Calculated properties

Hf2Os3Al9 (Cmcm) | a learned potential, quasi-harmonic to first order, at constant pressure, on a structure that the potential relaxed and DFT didn't | heat capacity at constant pressure at 300 K by a learned potential 312 J/(mol K)
Zr2SnB2 (P-6m2) | PBEsol, harmonic, at constant volume | constant-volume heat capacity at 298 K (PBEsol, harmonic approximation) 97.0 J/(mol K)
CaPdN (P4/mmm) | a learned potential, harmonic, at constant volume, on a structure that the potential relaxed and DFT didn't | MLIP harmonic CV(298 K) 62.7 J/(mol K)
rock-salt rubidium fluoride (RbF), under 3 GPa | PBE | mean linear thermal expansivity at 300 K 22.02 ppm/°C | mean Gruneisen parameter ⟨γ⟩ (300 K) 1.410 | Cp at 300 K 49.06 J/(mol K) | entropy at 298.15 K 76.36 J/(mol K) [measured: RbF (Fm-3m) at ambient pressure: linear thermal expansion coefficient = 27.5 10⁻⁶/K (295 K), heat capacity = 50.6 J/(mol K) (298.15 K), standard entropy = 77.7 J/(mol K) (298 K); RbF (NaCl structure, Fm-3m) at ambient pressure: Grüneisen parameter = 1.37 (298 K, thermal expansion data)]
Sr2PmAlO5 (P4mm) | PBEsol, quasi-harmonic to first order, at constant pressure | molar heat capacity Cp at 300 K using the PBEsol functional 185.4 J/(mol K)
LaSi2 (P6/mmm) | r2SCAN with the coupling to phonons | electronic specific heat coefficient γ calculated with r2SCAN 10.48 mJ/(mol K²) [measured: LaSi2 (ThSi2 type, I41/amd): Sommerfeld coefficient = 6 mJ/(mol K²) (polycrystal)]
Sr2PdPtP2 (Imm2) | PBEsol, quasi-harmonic to first order, at constant pressure | molar heat capacity Cp at 300 K using the PBEsol functional 145.8 J/(mol K)
CaSn3 (Pm-3m) | PBEsol, harmonic | ω_upper/ω_lower for the first phonon band gap (PBEsol, 1 if none) 1.41 | phonon zero-point energy (ZPE) with the PBEsol functional 18.6 meV/atom | PBEsol vibrational entropy S_vib at 298 K 183.6 J/(mol K)
Be5Co (F-43m) | PBEsol | lowest zone-centre optic mode frequency (negative when imaginary) 294.1 cm^-1 | mean linear thermal expansivity at 300 K 10.78 ppm/°C | mean Gruneisen parameter ⟨γ⟩ (300 K) 1.401 | Cp at 300 K 103.50 J/(mol K) | entropy at 298.15 K 76.80 J/(mol K)
Zr5CuGe3 (P63/mcm) | PET-MAD, by thermodynamic integration | m.p. (universal ML force field) 2005 K | ΔH_fus (uMLIP) 246.6 kJ/mol | relative volume change upon melting from a universal machine-learning interatomic potential 6.3 %
B2 ScAg (Pm-3m) | PBEsol | mean linear thermal expansivity at 300 K 13.42 ppm/°C | mean Gruneisen parameter ⟨γ⟩ (300 K) 1.752 | Cp at 300 K 50.40 J/(mol K) | entropy at 298.15 K 84.04 J/(mol K)
Y3PaC2H4 (P-3m1) | PBEsol, quasi-harmonic to first order, at constant pressure | molar heat capacity Cp at 300 K using the PBEsol functional 156 J/(mol K)
ErCl3 (erbium chloride) (R32) | PBEsol, harmonic | phonon zero-point energy (ZPE) with the PBEsol functional 26.9 meV/atom | PBEsol vibrational entropy S_vib at 298 K 164.0 J/(mol K) | constant-volume heat capacity at 298 K (PBEsol, harmonic approximation) 94.4 J/(mol K) [measured: ErCl3 (C2/m): standard entropy = 175.1 J/(mol K) (298.15 K, quoted from Konings and Kovács's 2003 assessment), heat capacity = 100 J/(mol K) (298 K)]
Ni4AlB4 (Immm) | a learned potential, quasi-harmonic to first order, at constant pressure, on a structure that the potential relaxed and DFT didn't | heat capacity at constant pressure at 300 K by a learned potential 173.7 J/(mol K)
ordered Si0.5Sn0.5 (P3m1) | PBEsol | lowest zone-centre optic mode frequency (negative when imaginary) 47.55 cm^-1 | mean linear thermal expansivity at 300 K 4.096 ppm/°C | basal-plane linear expansion coefficient α⊥ at 300 K 3.872 ppm/°C | linear thermal expansion coefficient parallel to the c axis at 300 K 4.546 ppm/°C | mean Gruneisen parameter ⟨γ⟩ (300 K) 0.546 | Cp at 300 K 22.39 J/(mol K)
Sc2ON (R-3m), element: Sc | PBEsol, harmonic, at constant volume | constant-volume heat capacity at 298 K (PBEsol, harmonic approximation) 77.2 J/(mol K)
B19 MoPt | PET-OMAD-S (machine-learned potential) | lowest zone-centre optic mode frequency (negative when imaginary) 95.46 cm^-1 | mean linear thermal expansivity at 300 K 6.621 ppm/°C | mean Gruneisen parameter ⟨γ⟩ (300 K) 2.163 | Cp at 300 K 47.86 J/(mol K) | entropy at 298.15 K 65.52 J/(mol K)
alpha-lithium magnesium nitride (LiMgN) (F-43m) | LDA | lowest zone-centre optic mode frequency (negative when imaginary) 466.4 cm^-1 | mean linear thermal expansivity at 300 K 12.06 ppm/°C | mean Gruneisen parameter ⟨γ⟩ (300 K) 1.374 | Cp at 300 K 54.00 J/(mol K) | entropy at 298.15 K 39.30 J/(mol K)
Mg2Rh5GaB2 (P4/mbm) | PBEsol, quasi-harmonic to first order, at constant pressure, with the electrons' part, if any | molar heat capacity Cp at 300 K using the PBEsol functional 222 J/(mol K)
Cs2NaCeF6 (Fm-3m) | a learned potential, quasi-harmonic to first order, at constant pressure, on a structure that the potential relaxed and DFT didn't | heat capacity at constant pressure at 300 K by a learned potential 242 J/(mol K)
LuPd2Si2 (I4/mmm) | PBEsol | lowest zone-centre optic mode frequency (negative when imaginary) 101.1 cm^-1 | mean linear thermal expansivity at 300 K 10.91 ppm/°C | mean Gruneisen parameter ⟨γ⟩ (300 K) 2.008 | Cp at 300 K 117.45 J/(mol K) | entropy at 298.15 K 161.65 J/(mol K)
CoNiBeSi (F-43m) | r2SCAN, harmonic, at constant volume | harmonic vibrational heat capacity at 298 K calculated with r2SCAN 82.4 J/(mol K)
SrAl4 (I4/mmm) | PBEsol | lowest zone-centre optic mode frequency (negative when imaginary) 67.89 cm^-1 | mean linear thermal expansivity at 300 K 15.12 ppm/°C | mean Gruneisen parameter ⟨γ⟩ (300 K) 1.478 | Cp at 300 K 117.10 J/(mol K) | entropy at 298.15 K 151.30 J/(mol K)
RaCuScSe3 (Cmcm) | PET-MAD, harmonic, at constant volume, on a structure that the potential relaxed and DFT didn't | MLIP harmonic CV(298 K) 144.6 J/(mol K)
LuBiF6 (P-6) | PET-MAD, harmonic (on a structure that the potential relaxed and DFT didn't) | first phononic band gap edge ratio from a machine-learned interatomic potential (upper/lower, 1 when there is no gap) 1 | zero-point energy from a machine-learned potential 44.6 meV/atom | vibrational entropy at 298 K by a learned potential 208.8 J/(mol K) | MLIP harmonic CV(298 K) 176.0 J/(mol K)
Sc7P3 (P63mc) | PBEsol, quasi-harmonic to first order, at constant pressure, with the electrons' part, if any | molar heat capacity Cp at 300 K using the PBEsol functional 240 J/(mol K)
Na3Tm5Ag2Te10 (P-3m1), element: Ag | r2SCAN, harmonic, at constant volume | harmonic vibrational heat capacity at 298 K calculated with r2SCAN 488 J/(mol K)
RhS2 (Pa-3) | PBEsol | mean linear thermal expansivity at 300 K 3.745 ppm/°C | mean Gruneisen parameter ⟨γ⟩ (300 K) 0.665 | Cp at 300 K 69.03 J/(mol K) | entropy at 298.15 K 81.18 J/(mol K)
face-centered cubic zirconium (Zr) | PBEsol | mean linear thermal expansivity at 300 K 7.295 ppm/°C | mean Gruneisen parameter ⟨γ⟩ (300 K) 1.113 | Cp at 300 K 25.46 J/(mol K) | entropy at 298.15 K 43.20 J/(mol K) [measured: Zr (P63/mmc): Grüneisen parameter = 1.09, standard entropy = 38.87 J/(mol K) (298 K); Zr (hcp, P63/mmc): linear thermal expansion coefficient = 5.9 10⁻⁶/K (293 to 313 K); Zr (α (hexagonal), P63/mmc): heat capacity = 25.4 J/(mol K)]
Rb2Ni3O4 (R-3m), element: Ni | PBEsol, harmonic | ω_upper/ω_lower for the first phonon band gap (PBEsol, 1 if none) 1.03 | phonon zero-point energy (ZPE) with the PBEsol functional 56.1 meV/atom | PBEsol vibrational entropy S_vib at 298 K 227.7 J/(mol K) | constant-volume heat capacity at 298 K (PBEsol, harmonic approximation) 181.8 J/(mol K) | average Ni vibrational frequency (PBEsol) 276 cm^-1 | one-dimensional root mean square displacement of nickel atoms at 298 K (PBEsol) 0.097 angstrom
LiZnSb (F-43m), element: Sb | PBEsol, harmonic | ω_upper/ω_lower for the first phonon band gap (PBEsol, 1 if none) 1.73 | phonon zero-point energy (ZPE) with the PBEsol functional 32.3 meV/atom | PBEsol vibrational entropy S_vib at 298 K 105.0 J/(mol K) | constant-volume heat capacity at 298 K (PBEsol, harmonic approximation) 69.6 J/(mol K) | average Sb vibrational frequency (PBEsol) 110 cm^-1 | one-dimensional root mean square displacement of antimony atoms at 298 K (PBEsol) 0.108 angstrom
UNpSe5 (P42mc) | PBEsol, harmonic, at constant volume | constant-volume heat capacity at 298 K (PBEsol, harmonic approximation) 168.7 J/(mol K)